Simulation summary

When Sc$_{5}$ZrZn$_{6}$ [Cmmm, #65] is calculated with r²SCAN, the incompressibility is 86 GPa.
When SrPuO$_{4}$ [C2/m, #12] is calculated with r2SCAN+U, the E$_{hull}$ is 69 meV atom⁻¹ and the D$_{calc}$ is 8.02 g cm⁻³. As measured, SrPuO4 (rhombohedral, R-3m) has a density of 7.72 g/cm³.
When NbMo4Ir5 [P4/mmm] is calculated with r²SCAN, the optical reflectivity R at 450 nm is 62 %, the optical reflectivity R at 550 nm is 62 %, the optical reflectivity R at 633 nm is 61 % and the optical reflectivity R at 650 nm is 61 %.
We ran r2SCAN+U and r2SCAN on CoAsO$_{4}$ [I4$_{1}$md, #109] and found that its position of the strongest Raman peak is 845 1/cm, its area percentage of the strongest Raman peak is 36, its Raman scattering efficiency of the most intense mode is 590 ×10⁻⁹ per cm per sr, its summed Raman efficiency ΣS_i (all peaks) is 1600 ×10⁻⁹ per cm per sr and its average electronic contribution to the dielectric constant is 5.85.
We ran r2SCAN+rVV10 on PdS$_{2}$/MoSeTe bilayer and found that its binding energy per unit area is 16.93 meV/Å^2, its vertical distance between the layers is 3.496 angstrom and its interlayer dipole step is 0.067 eV.
We ran r²SCAN on perovskite RbCuF$_{3}$ [I4/mcm, #140] (absolute temperature 300 K) and found that its median mean free path of heat-carrying phonons is 5.9 nm, its median phonon group velocity (heat-carrying modes) is 2.3 km/s and its median τ$_{ph}$ (heat carriers) is 2.8 ps.
When 24R-SiC [R3m] is calculated with r²SCAN, the position of the strongest Raman peak is 792 1/cm, the area percentage of the strongest Raman peak is 31, the Raman scattering efficiency of the most intense mode is 45 ×10⁻⁹ per cm per sr, the summed Raman efficiency ΣS_i (all peaks) is 140 ×10⁻⁹ per cm per sr and the average electronic contribution to the dielectric constant is 6.59. Measurements on SiC (F-43m) find an electronic permittivity of 6.52.
We ran r2SCAN+rVV10 on a random alloy of Mg0.244Zn0.756Se [F-43m] and found that its formation enthalpy is -0.97 eV/atom.
When Ag$_{2}$PtCuAl$_{2}$ [C2, #5] is calculated with PET-OMat-S (machine-learned potential), the incompressibility is 118 GPa.
When CdZn2Se3 [Cc] is calculated with r²SCAN, the electronic band gap at the r2SCAN level without SOC is 1.55 eV.
We ran r²SCAN on V$_{5}$W$_{2}$Mo$_{5}$ [C2/m, #12] and found that its N(E$_{F}$) is 0.59 per eV per atom.
When K$_{3}$Mg$_{2}$Cl$_{7}$ [I4/mmm, #139] is calculated with diffusion Monte Carlo on cohesion (with LDA's fixed nodes, against r2SCAN), the ΔE$_{coh}$ (DMC − DFT) is 0.07 eV/atom.
When Cr on Ta's site in Ta3N5 [Cmcm] (site 8f at 0 0.13 0.56, in equilibrium with the phases into which the crystal would decompose) is calculated with r2SCAN with HSE06 band edges, the energy of defect formation with the Fermi level at the gap centre is 2.54 eV.
When YIn$_{2}$GaN$_{4}$ [Pm, #6] is calculated with GGA-PBEsol, the electron effective mass is 0.12 m₀.
When SnS$_{2}$ [R-3m, #166] is calculated with r2SCAN+rVV10 (remark: without LO-TO splitting), the highest phonon wavenumber at q = 0 (without LO–TO splitting) is 352 1/cm. When SnS2 (P-3m1) is measured, the highest zone-centre phonon is 339 cm⁻¹ (single crystal, room-temperature far-infrared reflectivity).
We ran r²SCAN on CaNiCu [Cm] and found that its resistivity × MFP, worst axis is 29.9 ×10⁻¹⁶ Ω m².